[r²SCAN] Nb2CoIrGe2 (Pm): hole effective mass along the b axis = 0.96 m_0, effective mass of holes in the a direction = 0.98 m_0, hole effective mass mh* normal to the (001) plane = 2.2 m_0
[r²SCAN+U] GeO₅PV (P1̄): m* of holes at 17° from the normal to (100) = 4.0 m_0, mh* (7° from c) = 14 m_0, hole mass 6° off the (010) normal = 45 m_0
[r²SCAN+rVV10] AgCl₄F (C2/c): mh* at 10° from [101̄] = 1.7 m_0, mh at 23° to the (001) plane normal = 5.2 m_0, hole effective mass along the b axis = 5.7 m_0
[r²SCAN+U+rVV10] Cl₆CsMgMn (C2): m* of holes at 6° from the a-axis = 6.0 m_0, hole effective mass along the b axis = 18 m_0, mh at 6° to the (001) plane normal = 27 m_0
[r²SCAN+rVV10] Br₈Li₂NpSr (P1̄): mh* at 10° from [110] = 8.0 m_0, mh* at 22° from [11̄0] = 12 m_0, mh at 20° to the (001) plane normal = 13 m_0
[r²SCAN+rVV10] BaLiLuSe₃ (Cmcm): c-axis hole effective mass = 0.40 m_0, effective mass of holes in the a direction = 1.0 m_0, hole effective mass along the b axis = 1.2 m_0
[r²SCAN+rVV10] Mg₂Se₆Tl₃U (C2/m): hole effective mass mh* normal to the (001) plane = 0.42 m_0, effective mass of holes in the a direction = 2.4 m_0, hole effective mass along the b axis = 2.7 m_0
[r²SCAN] FPrSe (P4/nmm): hole eff. mass (ab plane) = 0.37 m_0, c-axis hole effective mass = 7.4 m_0
[r²SCAN+rVV10] Rb2Te2 (Pbam): c-axis hole effective mass = 0.34 m_0, hole effective mass along the b axis = 1.2 m_0, effective mass of holes in the a direction = 1.5 m_0
[r²SCAN+rVV10] Cl₆InK₂Na (P2₁/c): mh* (2° from c) = 6.4 m_0, hole effective mass along the b axis = 16 m_0, m* of holes at 2° from the normal to (100) = 17 m_0
[r²SCAN+U+rVV10] Rb3MnCl5 (I4/mcm): hole eff. mass (ab plane) = 15 m_0, c-axis hole effective mass = 16 m_0
[r²SCAN+rVV10] MnRbSbTe₃ (P2₁/m): hole effective mass along the b axis = 0.32 m_0, m* of holes at 4° from the normal to (100) = 1.4 m_0, mh* (4° from c) = 5.4 m_0
[r²SCAN] Ca2B8O15 (P-1): m* of holes at 5° from the a-axis = 8.0 m_0, mh* (7° from c) = 43 m_0
[r²SCAN+rVV10] C₁₈H₁₄BrN₃O₂ (P1̄): effective hole mass along a direction 3 degrees from the crystallographic b axis = 1.3 m_0, mh* at 16° from [11̄1] = 14 m_0, mh* at 16° from [101̄] = 22 m_0
[r²SCAN] FO₄RhS (P1̄): mh* (35° from c) = 3.0 m_0, hole mass 29° off the (010) normal = 4.9 m_0, m* of holes at 2° from the a-axis = 5.9 m_0
[r²SCAN+rVV10] PdPt₂Rb₂S₄ (Fmmm): c-axis hole effective mass = 0.85 m_0, effective mass of holes in the a direction = 1.5 m_0, hole effective mass along the b axis = 2.3 m_0
[r²SCAN+U] CoF₆InRb (C2/c): c-axis hole effective mass = 3.2 m_0, hole effective mass along the b axis = 46 m_0
[r²SCAN+rVV10] At₃KRb₂ (P3̄m1): hole eff. mass (ab plane) = 2.2 m_0, c-axis hole effective mass = 2.3 m_0
[r²SCAN+rVV10] ordered PbSe₀.₅S₀.₅ (R3̄m): hole eff. mass (ab plane) = 0.15 m_0, c-axis hole effective mass = 0.16 m_0
[r²SCAN] BBaCuO₅Sm (P4bm): hole eff. mass (ab plane) = 0.39 m_0
[r²SCAN] SrBiVO5 (P-1): effective hole mass along a direction 6 degrees from the crystallographic b axis = 1.1 m_0, m* of holes at 9° from the a-axis = 4.4 m_0, mh at 9° to the (001) plane normal = 6.3 m_0
[r²SCAN+U] Al₂Ba₃Fe₂Ga₂O₁₂ (P2₁): effective mass of holes in the a direction = 8.3 m_0, hole effective mass mh* normal to the (001) plane = 21 m_0, hole effective mass along the b axis = 24 m_0
[r²SCAN] SZn (P3m1): hole eff. mass (ab plane) = 1.1 m_0, c-axis hole effective mass = 2.7 m_0 [experiment: SZn (P63mc): hole mass = 1.4 m_e (along c, top); SZn (wurtzite, P63mc): hole mass = 0.51 m_e (in the basal plane)]
[r²SCAN] Mo₄O₁₈Rb₆U (C2/c): c-axis hole effective mass = 9.3 m_0, hole effective mass along the b axis = 10 m_0, hole effective mass perpendicular to the bc plane = 15 m_0
[r²SCAN+rVV10] Cs₂HgI₄ (P2₁/m): hole effective mass along the b axis = 0.29 m_0, effective mass of holes in the a direction = 4.7 m_0, hole effective mass mh* normal to the (001) plane = 7.3 m_0
[r²SCAN] BNbO₄ (I4̄): hole eff. mass (ab plane) = 2.8 m_0, c-axis hole effective mass = 3.3 m_0
[r²SCAN+U] YCr₄Cm₃O₁₂ (Pm): m* of holes at 14° from the a-axis = 5.3 m_0, mh at 14° to the (001) plane normal = 7.5 m_0, hole effective mass along the b axis = 8.2 m_0
[r²SCAN] Rb2ThF6 (P-62m): hole eff. mass (ab plane) = 25 m_0, c-axis hole effective mass = 5.3 m_0
[r²SCAN+U] Cu3TiO4 (P2/m): hole effective mass along the b axis = 3.5 m_0, m* of holes at 32° from the normal to (100) = 4.1 m_0, mh* (32° from c) = 7.2 m_0
[r²SCAN+rVV10] I₆K₂Zr (R3̄): hole eff. mass (ab plane) = 1.9 m_0, c-axis hole effective mass = 0.50 m_0
[r²SCAN+rVV10] TlBaSBr (R3m): hole eff. mass (ab plane) = 1.5 m_0, c-axis hole effective mass = 0.89 m_0
[r²SCAN] Ac6MoO12 (R-3): hole eff. mass (ab plane) = 5.0 m_0, c-axis hole effective mass = 9.1 m_0